{"compound": "Ni2BeSi2", "space_group": "P-3m1, #164", "system": "double counting: fixed, bands: pbesol, kelvin: 600", "method": "PBEsol+DMFT at 600 K with a fixed double counting", "magnetic ions' share of the states at the poorer edge of the gap by DMFT, taken as 0 if there is no gap or a wide band sets it [%]": 0.00, "electronic heat capacity coefficient by DMFT [mJ/(mol K²)]": 2.5}
{"compound": "TaNb2WS2O6", "space_group": "Cm, #8", "method": "PBEsol+DMFT", "electronic heat capacity coefficient γ [mJ/(mol K²)]": 13.08}
{"compound": "CaMgSe2", "space_group": "R-3m", "method": "PBEsol", "heat capacity at constant pressure at 300 K [J/(mol K)]": 96.72, "entropy at 298.15 K [J/(mol K)]": 135.96, "long-wavelength refractive index (mean over directions)": 2.498, "birefringence (extraordinary less ordinary index)": 0.011}
{"compound": "La3Ru2Sn3", "space_group": "C2/m", "method": "PBEsol+DMFT", "electronic heat capacity coefficient γ [mJ/(mol K²)]": 12.776}
{"compound": "FeNi2Cu", "space_group": "P4/mmm, #123", "method": "r2SCAN", "energy above hull [meV/atom]": 70, "cohesive energy [eV/atom]": 4.49, "states at Fermi level [per eV per atom]": 0.60, "unenhanced Sommerfeld coefficient [mJ/(mol K²)]": 5.68, "density [g/cm³]": 8.89}
{"compound": "1T-NbS2", "space_group": "P-3m1, #164", "measured": "NbS2 (P63/mmc): Sommerfeld coefficient = 18.39 mJ/(mol K²) (below 10 K, from the heat capacity, on a polycrystal)", "method": "PBEsol+DMFT", "electronic heat capacity coefficient γ [mJ/(mol K²)]": 5.136}
{"compound": "Hf2TiInC", "space_group": "P4/mmm, #123", "method": "r2SCAN", "energy above hull [meV/atom]": 71, "cohesive energy [eV/atom]": 6.07, "states at Fermi level [per eV per atom]": 0.57, "unenhanced Sommerfeld coefficient [mJ/(mol K²)]": 6.75, "density [g/cm³]": 10.23, "formation energy with spin-orbit coupling [eV/atom]": -0.589}
{"compound": "2H-SiC", "system": "wurtzite starting geometry", "measured": "SiC (hexagonal, P63mc): linear thermal expansion coefficient = 4.5 10⁻⁶/K (in the basal plane, average over temperature); SiC (phase not stated): Grüneisen parameter = 0.76 (300 K), heat capacity = 26.8 J/(mol K) (ceramic, 298 K, hot-pressed); SiC (α, P63mc): linear thermal expansion coefficient = 4.3 10⁻⁶/K (particles); SiC (α, hexagonal, P63mc): linear thermal expansion coefficient = 4.8 10⁻⁶/K (single crystal, along c, 293 to 1073 K)", "method": "PBEsol", "lowest optical phonon at the zone centre (negative if imaginary) [cm⁻¹]": 253.4, "mean linear thermal expansion coefficient at 300 K [10⁻⁶/K]": 2.271, "thermal expansion coefficient across the c axis at 300 K [10⁻⁶/K]": 2.229, "thermal expansion coefficient along the c axis at 300 K [10⁻⁶/K]": 2.354, "mean Grüneisen parameter at 300 K": 0.691, "heat capacity at constant pressure at 300 K [J/(mol K)]": 27.34}
{"compound": "RuBiO3", "space_group": "Pm-3m, #221", "system": "same cell size and shape as CrBiO3", "method": "PBEsol+DMFT", "electronic heat capacity coefficient γ [mJ/(mol K²)]": 13.345}
{"compound": "HfO2", "space_group": "C2/m, #12", "measured": "HfO2 (monoclinic, P21/c): linear thermal expansion coefficient = 6.3 10⁻⁶/K (ceramic, mean value up to 1200 °C), standard entropy = 59.4 J/(mol K) (298 K); HfO2 (phase not stated): heat capacity = 58.99 J/(mol K) (298 K)", "method": "PET-OMAD-S (machine-learned potential)", "lowest optical phonon at the zone centre (negative if imaginary) [cm⁻¹]": 74.89, "mean linear thermal expansion coefficient at 300 K [10⁻⁶/K]": 1.477, "mean Grüneisen parameter at 300 K": 0.350, "heat capacity at constant pressure at 300 K [J/(mol K)]": 58.23, "entropy at 298.15 K [J/(mol K)]": 63.81}
{"compound": "Ba3LaInO6", "space_group": "R-3c, #167", "method": "r2SCAN", "isochoric heat capacity (50 K) [J/(mol K)]": 67, "isochoric heat capacity (100 K) [J/(mol K)]": 141, "isochoric heat capacity (200 K) [J/(mol K)]": 216, "isochoric heat capacity (298 K) [J/(mol K)]": 243, "isochoric heat capacity (600 K) [J/(mol K)]": 266, "isochoric heat capacity (1000 K) [J/(mol K)]": 272}
{"compound": "CoRh2Ir", "space_group": "I-4m2, #119", "method": "r2SCAN", "energy above hull [meV/atom]": 28, "cohesive energy [eV/atom]": 5.68, "states at Fermi level [per eV per atom]": 0.75, "unenhanced Sommerfeld coefficient [mJ/(mol K²)]": 7.04, "density [g/cm³]": 14.24, "formation energy with spin-orbit coupling [eV/atom]": -0.005}